AuMg₂GaO₄ (I4̄2m) | PBEsol (remark: without LO-TO splitting) | highest optical phonon frequency at Γ: 627 cm^-1
Y₂MgSe₄ (Fd3̄m) | r2SCAN+rVV10 and r2SCAN | Frohlich constant for electrons: 1.26 | electron polaron binding energy: 40 meV | conduction-band polaron mass: 0.48 m_0 | hole Fröhlich coupling constant: 1.89 | polaron binding energy for holes: 60 meV | hole effective mass including the polaron correction: 1.5 m_0
Ag2P7 (C2/m) | r2SCAN+SOC | valence-band spin splitting Δ_v: 0.00 meV | valence-band spin-splitting coefficient α: 0.00 eV Å | spin splitting of the conduction band: 0.00 meV | coefficient α of the linear-in-k spin splitting in the conduction band: 0.00 eV Å
Mn3CoSi4 (R3) | r2SCAN | enthalpy of formation: -0.34 eV/atom
K2NiF4-type Ca₂GeO₄, +1% [110] uniaxial strain | HSE06 | lattice constant a: 3.751 Å | lattice parameter c: 11.68 Å | ρ: 4.381 g/cm³ | mean NN distance: 1.988 Å | d_min(Ca–first shell): 2.264 Å | first-shell Ca bond distance (max.): 2.673 Å [experiment: unstrained Ca2GeO4 (K2NiF4 type, I4/mmm): a = 3.7, c = 11.88 Å (298 K, X-ray powder diffraction), density 4.42 g/cm³ (298 K, X-ray density, X-ray powder diffraction)]
WSi₂ contact on Si(100), with segregated Sc | r2SCAN | specific interface energy γ_i: 1.38 J/m²
Ba0.5Sr0.5HfO3/KTaO3 on SrHf0.5Sn0.5O3(001) | a dielectric-dependent hybrid+SOC | valence band offset (Ba₀.₅Sr₀.₅HfO₃ relative to KTaO₃): -0.360 eV | calculated E_g(Ba₀.₅Sr₀.₅HfO₃): 6.008 eV | calculated E_g(KTaO₃): 3.614 eV
C10H6CaN4O4 (I41/amd) | r2SCAN+rVV10 shifted to the HSE06 gap | static refractive index n(0): 1.72 | ε_∞: 2.95 | optical constant n at 589 nm: 1.75 | long-wavelength birefringence: 0.148 | birefringence at 589 nm: 0.162 | Abbe coefficient: 31
CaTeSe₂ (P4mm) | BEEF-vdW | average volume per atom: 28.7 Å3/atom
La3Sb2S (P-3m1) | r2SCAN+rVV10 | average volume per atom: 31.6 Å3/atom
perovskite YScO₃, Mn substituting for Sc | r2SCAN with HSE06 band edges (remark: further charges may be stable) | trap level E_t − E_v (+/0): 2.83 eV | trap depth E_c − E_t (+/0): 3.50 eV | trap level E_t − E_v (0/−): 3.41 eV | trap depth E_c − E_t (0/−): 2.92 eV
B₂Al₄N₅As (P3m1) | PBEsol | lowest zone-centre optic mode frequency (negative when imaginary): 34.53 cm^-1
AgAuGa₂Te₄ (I4̄) | r2SCAN+rVV10 | Ga 4p orbital occupancy per atom: 1.9 | Te 5s orbital occupancy per atom: 1.7 | VBM-referenced center of mass of the occupied Te 5s partial DOS: -11.76 eV | Te 5p orbital occupancy per atom: 4.4 | VBM-referenced center of mass of the occupied Te 5p partial DOS: -3.21 eV
Ti₂V₂C₃N (Cmmm) | PBEsol | average DOS within approximately ±0.2 eV of the Fermi level: 0.430 states/eV per atom | Hill shear modulus: 207.1 GPa | Young's modulus (Voigt–Reuss–Hill average): 501.4 GPa | Poisson's ratio from the Hill-averaged bulk and shear moduli: 0.211 | longitudinal acoustic velocity (polycrystalline average): 10.07 km/s | speed of sound (shear waves, polycrystal): 6.096 km/s [experiment: Ti2V2C3N (alloy, Fm-3m): Young's modulus 450 GPa (sound velocity), Poisson's ratio 0.2 (sound velocity)]
Ba₃Sc₂HfO₉ (P3̄m1), biaxially strained by +1% in the (0001) plane | vdW-DF-cx | average DOS within approximately ±0.4 eV of the Fermi level: 0.800 states/eV per atom | total energy per atom referenced to zero strain: 1.957 meV atom⁻¹ | mean biaxial stress (tension positive): 2.370 GPa
Pt5AlP (P4/mmm) | r2SCAN | Fermi-level DOS projected onto Pt 5d orbitals (per eV per Pt atom): 0.12 | Fermi-level DOS projected onto Al 3p orbitals (per eV per Al atom): 0.085 | Fermi-level DOS projected onto P 3p orbitals (per eV per P atom): 0.067
Y₂MgPd₂ (Immm) | r2SCAN | interband imaginary permittivity ε″ at 3 eV: 6.0 | interband imaginary permittivity ε″ at 5 eV: 5.8
InSe(0001) (P6̄m2)/Si(111) (Fd3̄m), coincidence cell 2 | r2SCAN+rVV10 | shortest nearest-neighbour distance across the interface: 2.28 Å
NaY(CO₃)₂ (C2/c) | r2SCAN | enthalpy of formation: -2.28 eV/atom
RbNa₂InBr₄ (P2/m) | r2SCAN+rVV10 shifted to the HSE06 gap | direct absorption onset at α = 1 μm⁻¹: 3.78 eV | calculated absorption edge offset above E_g: 0.29 eV | direct absorption onset at α = 10 μm⁻¹: 4.06 eV | α at 589 nm (direct transitions only): 0.00 per μm | ideal solar conversion efficiency of a 0.5 micron thick PV cell without phonon-assisted absorption: 0.3 %
MgRh4Zn2Ga (P4/mmm) | r2SCAN | zz component of the Mg electric-field-gradient tensor in its principal axis system: 0.03 ×10²¹ V/m² | zz component of the Rh electric-field-gradient tensor in its principal axis system: 0.73 ×10²¹ V/m² | electric field gradient asymmetry η at the rhodium nucleus: 0.89 | zz component of the Ga electric-field-gradient tensor in its principal axis system: 0.37 ×10²¹ V/m² | electric field gradient asymmetry η at the gallium nucleus: 0.00 | absolute value of eQV_zz/h at the gallium nucleus: 1.54 MHz
amorphous Hf₁₇.₆Mg₁₅.₃Zr₆.₃O₅₆.₆N₄.₃ | r2SCAN (remark: a learned potential made the glass) | total dielectric constant (electronic + ionic): 17.504
C₂Cl₄N₃P (Cmcm), P = 1.5 GPa | DD-RSH-CAM | calculated minimum direct band gap: 6.880 eV
BaCo₃(CO₃)₄ (R3) | r2SCAN+U | electron effective mass m*: 46.00 m_0